Calculations on VCsO3 (space group #57) (at 300 K) with r2SCAN meta-GGA yield a thermal-conductivity-weighted median phonon group velocity of 2.4 km/s.
Calculations on Sn on Bi's site in gamma-BiB3O6 (space group P21/c) (in the growth that favours it most) with r²SCAN with HSE06 band edges yield a formation energy at the VBM for charge state 0 of 1.39 eV and a formation energy at the VBM for charge state -1 of 3.55 eV.
Calculations on p-type conduction in Bi2Ca2O2S3 (space group #12) with r²SCAN + SOC yield a thermoelectric power (TEP) at 300 K with doping of 1e+18 per cubic centimetre of 493 μV K⁻¹, a thermoelectric power (TEP) at 300 K with doping of 1e+19 per cubic centimetre of 297 μV K⁻¹, a thermoelectric power (TEP) at 300 K with doping of 1e+20 per cubic centimetre of 123 μV K⁻¹ and a thermoelectric power (TEP) at 300 K with doping of 1e+21 per cubic centimetre of 45 μV K⁻¹.
With Stillinger-Weber (force field), we obtain for ZnCd2SeTe2 (space group #119) (+3.6% shear strain between [001] and [100]) a lowest zone-centre optic mode frequency (negative when imaginary) of 66.61 cm-1.
With r2SCAN meta-GGA, we obtain for Mg/Zn site exchange in PdZnMgF6 (space group #163) (charge: 0) an E_f (close antisite pair) of 0.00 eV.
Calculations on La2O6S (space group #15) with r²SCAN shifted to the HSE06 gap yield an absorption threshold for vertical transitions at α = 1 μm⁻¹ of 7.01 eV, a calculated optical absorption onset relative to Eg of 0.22 eV, an absorption threshold for vertical transitions at α = 10 μm⁻¹ of 7.11 eV, an absorption coefficient at 589 nm from direct transitions of 0.00 per μm and an ideal solar conversion efficiency of a 0.5 micron thick PV cell without phonon-assisted absorption of 0.0 %.
With r2SCAN meta-GGA, we obtain for Mg6AuGa2 (space group P-62m) a spectral extent of optical hyperbolicity of 0.00 eV and an avg. Im ε_inter for λ from 800 to 2500 nm of 55.
With HSE06 hybrid DFT, we obtain for a pair made of a Ga substitutional and a Te substitutional in diamond cubic Si a total magnetisation (charge state +1) of 0 Bohr magnetons and a total magnetisation (charge state 0) of 1 Bohr magnetons.
With r2SCAN meta-GGA, we obtain for an AlGa4Cu3V12N4(01-12) slab (space group #146) a surface energy per unit area of 2.52 J/m2.
Calculations on GaNi2Ti (space group #123) (-0.8% biaxial strain in the (001) plane) with PET-OMat-S (machine-learned potential) yield an atomic volume of 13.0 A^3/atom. In experiments on unstrained GaNi2Ti (Fm-3m), the volume is 12.71 Å³/atom (diffraction).
With r2SCAN meta-GGA, we obtain for Ti4GeN2 (space group #63) a N 2p PDOS per atom integrated over occupied states of 4.2 and a centre of gravity of the occupied N 2p states with respect to the Fermi energy of -5.37 eV.
Calculations on InBr3 (space group #148) with r²SCAN+rVV10 yield an E above hull of 0.0 meV atom⁻¹, a cohesive energy per atom of 2.78 eV/atom and a crystallographic density Dx of 4.78 g cm⁻³. In the lab, InBr3 (C2/m) shows a cohesive energy of 2.59 eV per atom (heats of formation) and a density of 4.74 g/cm³ (298 K).
With r²SCAN+rVV10, we obtain for Y4BiTeSe2 (space group P2/m) an interband part of Im ε(ω) at a photon energy of 3 eV of 7.3 and an interband part of Im ε(ω) at a photon energy of 5 eV of 8.0.
With r²SCAN+U, we obtain for CrF2 (space group #14) a me* of 3.10 m0.
With HSE06 hybrid DFT, we obtain for BaLiB9O15 (space group #161) a calculated E_gap of 7.45 eV.
With r2SCAN meta-GGA, we obtain for Pd4CuInP (space group P4/mmm) an unscreened Drude ħω_p of 5.26 eV, a minimum unscreened ħω_p over polarizations of 5.06 eV, a plasmonic figure of merit −ε′/ε″ at 633 nm of 0.10, a solar absorptance at zero transmittance of 39 %, a luminous transmittance of a 10 nm thick film of 22 % and a spectral extent of optical hyperbolicity of 0.00 eV.